{"formula": "ScZrCo2", "sg": "P4/mmm", "xc": "r²SCAN", "volume [Å3/atom]": 16}
{"formula": "Sc2SiTe", "sg": "R-3m, #166", "case": "+1% (10-10) biaxial strain", "xc": "HSE", "volume [Å3/atom]": 23}
{"formula": "SnSbSe3", "sg": "R-3, #148", "xc": "rVV10", "volume [Å3/atom]": 29}
{"formula": "BeCdGe2As4", "sg": "I-4, #82", "xc": "r²SCAN+rVV10", "volume [Å3/atom]": 22}
{"formula": "K3Sc3TeSe5", "sg": "Cm, #8", "xc": "r²SCAN", "volume [Å3/atom]": 27}
{"formula": "Li2HPS4", "sg": "P1, #1", "case": "-3% uniaxial deformation along [100]", "xc": "r²SCAN", "volume [Å3/atom]": 19}
{"formula": "GaSbI", "sg": "C2/m", "xc": "r²SCAN+rVV10", "volume [Å3/atom]": 36}
{"formula": "YGaF6", "sg": "Fm-3m, #225", "case": "-1% (001) biaxial strain", "xc": "PET-MAD-S 1.6+D3(BJ) (machine-learned potential)", "volume [Å3/atom]": 16}
{"formula": "ScZr2TiO", "sg": "P4/mmm, #123", "xc": "r²SCAN", "volume [Å3/atom]": 18}
{"formula": "Au3PS4", "sg": "P-43m", "xc": "GGA-PBEsol", "volume [Å3/atom]": 21}
{"formula": "lithium trisilicate (Li2Si3O7)", "sg": "Pbcm, #57", "case": "-0.8% uniaxial deformation along [100]", "xc": "GGA-PBEsol", "volume [Å3/atom]": 12, "experiment": "unstrained Li2Si3O7 (Pbcm): volume 11.95 Å³/atom (298 K, diffraction)"}
{"formula": "CaGeO", "sg": "P4/nmm", "xc": "r²SCAN", "volume [Å3/atom]": 17}